## kyawthuite (BiSbO4) in C2/c
SCAN results
E_f: -1.40 eV atom⁻¹

## CdNaRbTe2 in I-4m2
hybrid DFT (HSE06) results
calculated direct band gap: 1.86 eV
calculated fundamental gap including spin–orbit effects: 1.66 eV
calculated direct band gap with SOC: 1.66 eV

## Al12Ga3Ag in P4/mmm
DFT (r2SCAN) results
ε″ (interband, 0.5 eV): 310
ε″ (interband, 0.75 eV): 130
ε″ (interband, 1 eV): 74
ε″ (interband, 1.25 eV): 45
ε″ (interband, 1.5 eV): 32
ε″ (interband, 2 eV): 13

## NaLi2BP2O8 in P-1
DFT (r2SCAN) results
elastic stiffness constant C45: -2.4 GPa
elastic stiffness constant C46: -3.2 GPa
elastic stiffness constant C56: 0.6 GPa

## InAgTi4 in Cmmm
DFT (r2SCAN) results
E_f: -0.14 eV atom⁻¹

## Pb3Li14Rb2O14 in Immm, point defect N_O, crystallographic site 8l, atomic coordinates 0, 0.19, 0.37
hybrid DFT (HSE06) results
(+3/+2) triple donor level above the valence band: 0.97 eV
(+3/+2) triple donor level below the conduction band: 2.46 eV
(+2/0) transition level above the valence band: 1.21 eV
(+2/0) transition level below the conduction band: 2.22 eV
(0/-1) acceptor level above the valence band: 1.96 eV
(0/-1) acceptor level below the conduction band: 1.47 eV

## rutile SnO2, (v_Sn + v_O) complex
hybrid DFT (HSE06) results
remark: v_O–v_Sn(+2) can rearrange into a lower defect; the host may rearrange around v_O–v_Sn(+2); a lower state of v_O–v_Sn(+2) may be missing; v_O–v_Sn can rearrange into a lower defect; v_Sn(0) can rearrange into a lower defect; the host may rearrange around v_Sn(0); v_Sn can rearrange into a lower defect
E_b (positive if bound) for v_O^{+2} + v_Sn^{0} → (v_O-v_Sn)^{+2}: 2.17 eV

## Co2MgPbF8 in P2/m
r²SCAN+U results
magnetic moment: 0.00 μB per atom

## PtRh3La4 in Pmm2
DFT (r2SCAN) results
bulk resistivity times mean free path along the axis where the product is largest: 23.3 ×10⁻¹⁶ Ω m²

## Bi4Pt3RhBa2 in P-4m2
r²SCAN+rVV10 results
ε″ (interband, 0.5 eV): 39
ε″ (interband, 0.75 eV): 32
ε″ (interband, 1 eV): 28
ε″ (interband, 1.25 eV): 23
ε″ (interband, 1.5 eV): 15
ε″ (interband, 2 eV): 12

## crystalline CrRu on amorphous ZrO2 with 4.5 O/nm² between them
DFT (r2SCAN) results
remark: a learned potential made the glass
work function of the separated electrode: 5.337 eV
unrelaxed W_sep: 2.491 J m⁻²

## WTi3C2As2 in P3m1
DFT (PBEsol) results
E_f: -0.81 eV atom⁻¹

## Pt3Te4 (0001) [R-3m] covered by YGa2 (11-20) [P6/mmm]
r²SCAN+rVV10 results
W_sep: 1.35 J m⁻²
minimum distance across the interface d_min: 2.65 angstrom
contact potential across the interface: -0.41 eV

## AlB2-type MgB2
DFT (r2SCAN) results
modulus of the boron nuclear quadrupole coupling e²Qq/h: 1.65 MHz
B NQR frequency ν_NQR (highest line): 0.827 MHz
experiment: quadrupole coupling = 1.69 MHz (for B, for ¹¹B, by nuclear magnetic resonance)

## PbCdAu6 in Pmm2
DFT (PBEsol) results
mass per unit volume: 16.79 g cm⁻³
average nearest-neighbor distance ⟨d_NN⟩: 2.888 angstrom
b lattice parameter: 5.991 angstrom
c-axis lattice parameter: 5.202 angstrom
avg. NN distance at the Pb site (12 neighbors): 3.017 angstrom

## SrCu3Cr4O12 in Im-3
r²SCAN+U results
remark: metallic, and in good metals electrons carry most of the heat
Pugh's ductility index (B/G): 1.81
longitudinal speed of sound: 8.12 km s⁻¹
transverse speed of sound: 4.58 km s⁻¹
average sound velocity: 5.10 km s⁻¹
θ_D: 713 K
minimum phonon thermal conductivity: 2.1 W/m-K